DFT results

compound & space group & case & functional & remark & average volume per atom [A^3/atom] & experimental value \\
\hline
Be$_2$PbP$_2$ & P-3m1 & - & PET-MAD-S 1.6 (machine-learned potential) & - & 17.1 & - \\
CaICl & P4/nmm & - & r²SCAN & - & 47.0 & - \\
TaHfC$_2$ & P-3m1 & - & GGA-PBE & - & 12.3 & - \\
Bi$_2$SI & R-3m & - & rev-vdW-DF2 & - & 33.3 & - \\
Tl2ICl & R-3m & - & r²SCAN+rVV10 & - & 36.5 & - \\
Al$_3$Pt$_2$ & P-3m1 & - & MEAM (force field) & - & 16.2 & - \\
AlBr$_3$ & Imm2 & - & r²SCAN+rVV10 & - & 31.0 & AlBr3 (P21/c): volume = 33.86 Å³/atom (diffraction) \\
cubic GaP & - & - & GGA-PBEsol & - & 20.1 & volume = 20.24 Å³/atom (diffraction) \\
NiPtGe$_2$ & Pmn2$_1$ & +2% strain applied along the [001] axis & PET-OMat-S (machine-learned potential) & - & 15.6 & - \\
tetragonal InTlSe$_2$ & I4/mcm & - & GGA-PBE & - & 29.8 & volume = 27.77 Å³/atom (diffraction) \\
Be$_4$ReGe & F-43m & - & GGA-PBEsol & - & 9.8 & - \\
ordered Ga$_{0.5}$Al$_{0.5}$Sb & P-4m2 & - & GGA-PBEsol & - & 28.9 & - \\
Ti3AlC2 & P63/mmc & - & r²SCAN & - & 12.7 & - \\
MoP$_2$ & P6/mmm & - & PET-OMat-S (machine-learned potential) & - & 13.9 & - \\
RuY & Pm-3m & - & r²SCAN+rVV10 & - & 19.3 & - \\
Al$_3$Pt$_2$Ni & P-3m1 & - & r²SCAN & - & 13.6 & - \\
ordered Zr$_{0.75}$Ti$_{0.25}$N & Cmmm & - & r²SCAN & - & 11.5 & - \\
FeF$_3$ & Im-3 & - & r²SCAN+U & - & 13.4 & FeF3 (R-3c): volume = 12.98 Å³/atom (diffraction) \\
Be & P6$_3$/mmc & at 6 GPa & GGA-PBE & - & 7.6 & Be (P63/mmc) at ambient pressure: volume = 8.11 Å³/atom (diffraction) \\
ThBiTe & P4/nmm & - & rev-vdW-DF2 & - & 31.1 & - \\
BeZnS$_2$ & Pmc2$_1$ & - & GGA-PBE & - & 17.2 & - \\
Bi$_2$InLiCs$_2$ & Ibam & - & r²SCAN+rVV10 & - & 38.1 & - \\
CSi$_7$ & Pmm2 & - & r²SCAN & - & 17.3 & - \\
zinc-blende CdS & F-43m & (111) plane strained biaxially by -2.25% & LDA & - & 23.5 & unstrained CdS (F-43m): volume = 24.81 Å³/atom (diffraction) \\
ordered Ba$_{0.5}$Sr$_{0.5}$F$_2$ & Pmn2$_1$ & - & r²SCAN & - & 16.3 & - \\
rhombohedral KNbO3 & R3m & - & GGA-PBE & - & 13.5 & KNbO3 (P4mm): volume = 12.98 Å³/atom (diffraction) \\
AlTi & P-3m1 & - & EAM (force field) & doubtful: it relaxed to a cell whose proportions differ from the given one's by over 8% & 17.7 & - \\
ordered AlP$_{0.5}$Sb$_{0.5}$ & P-4m2 & at 4 GPa & GGA-PBEsol & - & 23.3 & - \\
K$_4$H$_3$Cl & Pm-3m & - & HSE06+D3 & - & 24.8 & - \\
PtRu$_3$ & P-6m2 & - & MACE-MPA-0 (machine-learned potential) & - & 14.3 & - \\
FeRbO$_2$ & Ima2 & - & r²SCAN+U+rVV10 & - & 16.7 & FeRbO2 (Pbca): volume = 16.86 Å³/atom (298 K, diffraction) \\
Zr$_2$CN & P-6m2 & - & LDA & - & 12.1 & - \\